{"compound": "Na2MnSiO4", "space_group": "Pc", "method": "r²SCAN+U", "Neel temperature [K]": 2.1, "mean field temperature [K]": 4.7, "Curie Weiss temperature [K]": -6.0}
{"compound": "Ti4Nb3In", "space_group": "P4/mmm", "method": "DFT (r2SCAN)", "remark": "The state that began with all its spins parallel has lost its moments, and lies 22 meV per spin above this order in r2SCAN, which is far less than parallel spins do in the model. So its spins don't follow the model, and none of these values can be relied on", "Neel temperature [K]": 479, "mean field temperature [K]": 586, "Curie Weiss temperature [K]": -303, "magnon bandwidth [meV]": 299, "fastest magnon speed [km/s]": 88}
{"compound": "ZrCrB", "space_group": "P4/nmm", "method": "DFT (r2SCAN)", "remark": "With all its spins parallel, the crystal lies 0.13 meV per spin above this order in r2SCAN, which is far less than in the model. So its spins don't follow the model, and none of these values can be relied on", "Neel temperature [K]": 31, "mean field temperature [K]": 56, "Curie Weiss temperature [K]": -77}
{"compound": "CuWO4", "space_group": "P-1", "method": "r²SCAN+U", "Neel temperature [K]": 15, "mean field temperature [K]": 30, "Curie Weiss temperature [K]": -26, "magnon bandwidth [meV]": 15, "fastest magnon speed [km/s]": 8.1, "slowest magnon speed [km/s]": 2.2, "observed": "Néel temperature = 23 K"}
{"compound": "angelellite (Fe4O3(AsO4)2)", "method": "r²SCAN+U", "Neel temperature [K]": 150, "mean field temperature [K]": 764, "Curie Weiss temperature [K]": -593, "magnon bandwidth [meV]": 68, "fastest magnon speed [km/s]": 12, "slowest magnon speed [km/s]": 4.0}
{"compound": "Hf2FeGe", "space_group": "P21/m", "method": "DFT (r2SCAN)", "Neel temperature [K]": 491, "mean field temperature [K]": 689, "Curie Weiss temperature [K]": -590, "magnon bandwidth [meV]": 351, "fastest magnon speed [km/s]": 120}
{"compound": "alpha-VO(HPO4)·2H2O", "method": "r²SCAN+U+rVV10", "Neel temperature [K]": 1.6, "mean field temperature [K]": 6.4, "Curie Weiss temperature [K]": 0.58, "magnon bandwidth [meV]": 4.5, "fastest magnon speed [km/s]": 0.79}
{"compound": "HgFe2Cl8", "space_group": "C2/m", "method": "r²SCAN+U+rVV10", "Neel temperature [K]": 18, "mean field temperature [K]": 30, "Curie Weiss temperature [K]": -45, "magnon bandwidth [meV]": 3.7, "fastest magnon speed [km/s]": 2.6, "slowest magnon speed [km/s]": 0.54}
{"compound": "Sn2VF6", "space_group": "P-3m1", "method": "r²SCAN+U", "Neel temperature [K]": 3.8, "mean field temperature [K]": 5.2, "Curie Weiss temperature [K]": 0.30, "magnon bandwidth [meV]": 1.1, "fastest magnon speed [km/s]": 0.29}
{"compound": "Ni3(PO4)2·8H2O", "space_group": "C2/m", "method": "r²SCAN+U+rVV10", "Neel temperature [K]": 7.2, "mean field temperature [K]": 13, "Curie Weiss temperature [K]": -2.6, "magnon bandwidth [meV]": 5.0, "fastest magnon speed [km/s]": 1.3, "slowest magnon speed [km/s]": 0.63}
{"compound": "MnPO4", "space_group": "Pnma", "method": "r²SCAN+U", "Neel temperature [K]": 28, "mean field temperature [K]": 43, "Curie Weiss temperature [K]": -36, "magnon bandwidth [meV]": 7.6, "fastest magnon speed [km/s]": 3.0, "slowest magnon speed [km/s]": 0.60, "observed": "MnPO4 (phase not stated): Curie-Weiss temperature = -53 K"}
{"compound": "Sr2WMoO6", "space_group": "P21/c", "method": "DFT (r2SCAN)", "Neel temperature [K]": 430, "mean field temperature [K]": 549, "Curie Weiss temperature [K]": -181, "magnon bandwidth [meV]": 302, "fastest magnon speed [km/s]": 62, "slowest magnon speed [km/s]": 36}
{"compound": "NaMn2GaSe4", "space_group": "Pmn21", "method": "DFT (r2SCAN)", "Neel temperature [K]": 143, "mean field temperature [K]": 250, "Curie Weiss temperature [K]": -278, "magnon bandwidth [meV]": 27, "fastest magnon speed [km/s]": 13, "slowest magnon speed [km/s]": 4.0}
{"compound": "La2ZnCoO6", "space_group": "R-3", "method": "r²SCAN+U", "Neel temperature [K]": 4.0, "mean field temperature [K]": 6.6, "Curie Weiss temperature [K]": -18, "magnon bandwidth [meV]": 6.3, "fastest magnon speed [km/s]": 4.2, "slowest magnon speed [km/s]": 1.2}
{"compound": "Mn(BF4)F", "space_group": "C2/c", "method": "r²SCAN+U", "Neel temperature [K]": 8.9, "mean field temperature [K]": 39, "Curie Weiss temperature [K]": -40, "magnon bandwidth [meV]": 4.1, "fastest magnon speed [km/s]": 2.3, "slowest magnon speed [km/s]": 0.13}
{"compound": "GaV2O4", "space_group": "I41/amd", "method": "DFT (r2SCAN)", "Neel temperature [K]": 525, "mean field temperature [K]": 832, "Curie Weiss temperature [K]": -513, "magnon bandwidth [meV]": 230, "fastest magnon speed [km/s]": 50, "slowest magnon speed [km/s]": 37}